Calculated properties

compound; symmetry; system; theory; volume per atom [Å³ per atom]; experiment
PbCl2-type SnCl2; -; -; r²SCAN+rVV10; 26.2; volume = 26.49 Å³/atom (diffraction)
ZnCd2HgSe4; Cm; -; r²SCAN+SOC; 27.3; -
Y5Sn3Se; P6_3/mcm; -; DFT-r2SCAN; 26.9; -
Mg3AsN; P6_3/mmc; -; r²SCAN+rVV10; 15.1; -
BaMnP; P4/nmm; -; r²SCAN+rVV10; 27.4; -
BaPd3Ge; Imma; -; DFT-r2SCAN; 21.8; -
Au3Ag2; C2/m; -; MACE-MPA-0 (machine-learned potential); 18.0; -
Ca2ScAgS4; P2/m; -1.2% uniaxial strain along [100]; DFT-PBEsol; 20.2; -
Pt2GaAl2Ge; Pnma; -; DFT-r2SCAN; 17.2; -
Ti3Mo2Pt; P4/mmm; -; EAM (force field); 16.4; -
ZrNbGe; I4/mmm; -; DFT-r2SCAN; 18.6; -
ordered WSi1.5Ge0.5; Amm2; -; DFT-PBEsol; 13.8; -
V9CoAl2; P-3c1; -; DFT-r2SCAN; 13.2; -
4H-ZnS; -; +1.2% biaxial strain parallel to (0001); PET-OMat-S (machine-learned potential); 20.6; unstrained ZnS (4-layer polytype, P63mc): volume = 19.81 Å³/atom (diffraction)
Ba2Hf3O8; C2/m; -; DFT-r2SCAN; 16.4; -
MnRu3; P63/mmc; -; DFT-r2SCAN; 13.5; -
CaBeAlSiSb; P3m1; -; DFT-r2SCAN; 21.7; -
Pt7Pd2; P-31m; -; DFT-r2SCAN; 15.2; -
Cs3RbMg4Bi4; I4mm; -; DFT-PBEsol; 36.9; -
K3Tl2AgI6; C2/m; -; r²SCAN+rVV10; 39.9; -
Sr8Mn4SnGe7O4S24; Cm; -; DFT-r2SCAN; 23.8; -
V2TeSe6; P-31m; -; rev-vdW-DF2; 22.5; -
VNi27Si26; Pm-3m; -; DFT-r2SCAN; 11.0; -
ScTiSb; P6_3/mmc; -; r²SCAN+rVV10; 20.3; -
ErPt3; Pm-3m; -; DFT-r2SCAN; 16.8; volume = 16.63 Å³/atom (diffraction)
L12 Ni3Si; -; -; PBE+D3; 10.4; -
CoPtO4; P2_1/c; -; r²SCAN+U; 9.8; -
La2MgSiO6; R-3; -; DFT-PBEsol; 10.9; -
CsRb2Hf3Ge3TaO16; Cm; -; r²SCANh; 21.0; -
orthorhombic tridymite (SiO2); C222_1; -2% biaxial strain parallel to (100); DFT-PBEsol; 14.6; unstrained SiO2 (C2221): volume = 15.08 Å³/atom (diffraction)
CeCuNTe; P4/nmm; -; DFT-r2SCAN; 19.3; -
MnFePt2Ni8; C2/m; -; DFT-r2SCAN; 11.8; -